Calculated properties

Calculations on Ag2Cl8PtTl (space group #2) with r2SCAN+rVV10 yield a V/N of 24.4 A^3/atom.
Calculations on tetragonal Pd$_9$AgBi$_2$ (space group P4/mmm) (pressurized to 8 GPa) with r2SCAN+SOC yield a V/N of 15.8 A^3/atom.
With DFT-r2SCAN, we obtain for M'-type YbTaO$_4$ a V/N of 11.9 A^3/atom. As measured, it has a volume of 11.96 Å³/atom (diffraction).
With DFT-PBEsol, we obtain for tetragonal Sr$_2$CuNiO$_3$Se (space group P4/nmm) a V/N of 14.8 A^3/atom.
Calculations on rhombohedral YbU(BO$_3$)$_2$ (space group R$\bar{3}$) with r2SCAN+U yield a V/N of 12.5 A^3/atom.
With r2SCAN+D3(BJ), we obtain for triclinic C$_{18}$H$_{15}$ClF$_3$NO (space group P1) a V/N of 10.0 A^3/atom.
With DFT-PBEsol, we obtain for orthorhombic Ba$_3$SSe$_2$ (space group Immm) a V/N of 34.0 A^3/atom.
Calculations on orthorhombic MgAg$_2$GeTe$_4$ (space group Fmm2) with PET-OMAD-S (machine-learned potential) yield a V/N of 31.3 A^3/atom.
With vdW-DF-cx, we obtain for half-Heusler MnNiSb a V/N of 16.6 A^3/atom. Experimentally, it has a volume of 17.23 Å³/atom (diffraction).
With DFT-PBEsol, we obtain for orthorhombic MgAg$_2$SiSe$_4$ (space group Pmn2$_1$) a V/N of 24.4 A^3/atom.
Calculations on monoclinic Na$_2$Li$_2$MnO$_4$ (space group C2/m) with r2SCAN+U yield a V/N of 10.5 A^3/atom.
Calculations on orthorhombic Cr$_5$O$_{12}$ (space group Pbcn) with r2SCAN+U yield a V/N of 11.9 A^3/atom.